Calculated properties

Within AM05, L12 PtNi₃ ((110)-plane biaxial strain: +1%) is found to have a mean density of states in a window of roughly ±0.2 eV centred on E_F of 1.717 states/eV per atom, an average v_F of 2.458 10⁵ m/s, a spin polarization around the Fermi energy of -63.90 % and a largest on-site spin moment of 0.664 μ_B.

Within r2SCAN+SOC, Ta₄Mo₃Ir [Pmmm, #47] ((001)-plane biaxial strain: +2.4%) is found to have a mean density of states in a window of roughly ±0.2 eV centred on E_F of 0.543 states/eV per atom, an E(ε) − E(0) of 20.84 meV per atom and an average in-plane stress (σ_xx + σ_yy)/2 (tensile > 0) of 8.098 GPa.

Ca2ZnIn2 [C2/m] was studied in r2SCAN, where its mean density of states in a window of roughly ±0.2 eV centred on E_F equals 0.523 states/eV per atom.

CrCu₂ [I4/mmm, #139] was studied in r2SCAN (remark: not the ground state; doubtful), where its mean density of states in a window of roughly ±0.2 eV centred on E_F equals 0.793 states/eV per atom, its average v_F equals 3.540 10⁵ m/s, its G_VRH equals 53.27 GPa, its modulus of elasticity (Hill average) equals 146.7 GPa, its elastic constant C11 equals 381.2 GPa and its elastic constant C12 equals 76.00 GPa.

TiCoAl₂ [P4/mmm, #123] was studied in r2SCAN+SOC, where its mean density of states in a window of roughly ±0.2 eV centred on E_F equals 0.629 states/eV per atom, its largest on-site spin moment equals 1.656 μ_B and its largest magnitude of the atomic orbital moment μ_L equals 0.079 μ_B.

NiPdAgIn [Pmmm, #47] was studied in optB88-vdW, where its mean density of states in a window of roughly ±0.2 eV centred on E_F equals 0.282 states/eV per atom.

Nb₃Au₂ [I4/mmm, #139] ((001)-plane biaxial strain: +1.2%) was studied in PBEsol, where its mean density of states in a window of roughly ±0.2 eV centred on E_F equals 0.666 states/eV per atom, its E(ε) − E(0) equals 4.529 meV per atom and its average in-plane stress (σ_xx + σ_yy)/2 (tensile > 0) equals 3.475 GPa.

SnMoGe2 [Pmc21] was studied in r2SCAN, where its mean density of states in a window of roughly ±0.2 eV centred on E_F equals 0.191 states/eV per atom.

Within SCAN, Zr₂Mo₂CN₃ [Cmmm, #65] is found to have a mean density of states in a window of roughly ±0.2 eV centred on E_F of 0.492 states/eV per atom.

Ti₄TaRh₃ [P4/mmm, #123] was studied in PBEsol, where its mean density of states in a window of roughly ±0.2 eV centred on E_F equals 1.023 states/eV per atom.

Within r2SCAN, CrPd₃Rh₅ [Imm2, #44] (remark: doubtful) is found to have a mean density of states in a window of roughly ±0.2 eV centred on E_F of 1.087 states/eV per atom, a spin polarization around the Fermi energy of -8.89 % and a largest on-site spin moment of 3.038 μ_B.

Ag₄SnBi [P4/mmm, #123] was studied in rMS-RPBEl, where its mean density of states in a window of roughly ±0.2 eV centred on E_F equals 0.359 states/eV per atom.

Within PBEsol, Ti₄Mn₃Ru [Pmmm, #47] ((001)-plane biaxial strain: -0.8%) is found to have a mean density of states in a window of roughly ±0.2 eV centred on E_F of 0.924 states/eV per atom, a spin polarization around the Fermi energy of -35.65 %, a largest on-site spin moment of 0.759 μ_B, an E(ε) − E(0) of 1.699 meV per atom and an average in-plane stress (σ_xx + σ_yy)/2 (tensile > 0) of -2.383 GPa.

Within rMS-RPBEl, RuIr₅ [Cmmm, #65] is found to have a mean density of states in a window of roughly ±0.2 eV centred on E_F of 0.848 states/eV per atom.

Within SOGGA, La2ZnIn [Pmm2] is found to have a mean density of states in a window of roughly ±0.2 eV centred on E_F of 0.825 states/eV per atom and an average v_F of 2.709 10⁵ m/s.

Within r2SCAN+rVV10, 1T-SiTe2 [P-3m1] (+1.2% biaxial strain in the (0001) plane) is found to have a mean density of states in a window of roughly ±0.2 eV centred on E_F of 0.423 states/eV per atom, an average v_F of 4.640 10⁵ m/s, an E(ε) − E(0) of 3.363 meV per atom and an average in-plane stress (σ_xx + σ_yy)/2 (tensile > 0) of 1.530 GPa.

FeIr2Mg3 [P4/mmm] was studied in r2SCAN (remark: not the ground state), where its mean density of states in a window of roughly ±0.2 eV centred on E_F equals 0.357 states/eV per atom, its spin polarization around the Fermi energy equals -21.95 % and its largest on-site spin moment equals 3.155 μ_B.

Within mBEEF, LiSmSe₂ [R3̄m, #166] is found to have a mean density of states in a window of roughly ±0.2 eV centred on E_F of 0.693 states/eV per atom, an average v_F of 1.365 10⁵ m/s, a spin polarization around the Fermi energy of 98.92 % and a largest on-site spin moment of 5.228 μ_B.

Measurements on Mn2AlB2 (Cmmm) find an ordered moment of 0.71 μB (for Mn, 1.6 K, neutron powder diffraction). Within PBEsol+SOC, manganese aluminium boride MAB phase is found to have a mean density of states in a window of roughly ±0.2 eV centred on E_F of 0.547 states/eV per atom, a largest on-site spin moment of 0.347 μ_B and a largest magnitude of the atomic orbital moment μ_L of 0.001 μ_B.

SnAsTe3 [P21/m] was studied in rev-vdW-DF2, where its mean density of states in a window of roughly ±0.2 eV centred on E_F equals 0.438 states/eV per atom.

Within r2SCAN+rVV10, Ti₂PdNiSi₄ [Pm, #6] (uniaxially strained by -1.2% along [010]) is found to have a mean density of states in a window of roughly ±0.2 eV centred on E_F of 0.366 states/eV per atom, an E(ε) − E(0) of 1.016 meV per atom and a tension-positive uniaxial stress of -1.800 GPa.

Au3GaAlSb5 [R3m] was studied in MS0, where its mean density of states in a window of roughly ±0.2 eV centred on E_F equals 0.505 states/eV per atom.

Within PBEsol, Mg₂ScAu [P4mm, #99] is found to have a mean density of states in a window of roughly ±0.2 eV centred on E_F of 0.473 states/eV per atom, a G_VRH of 29.34 GPa, a modulus of elasticity (Hill average) of 75.58 GPa, an elastic constant C11 of 89.02 GPa, an elastic constant C12 of 56.24 GPa and an elastic constant C13 of 49.94 GPa.

Within rMS-RPBEl, CaAu₅Si₂ [Immm, #71] is found to have a mean density of states in a window of roughly ±0.2 eV centred on E_F of 0.308 states/eV per atom.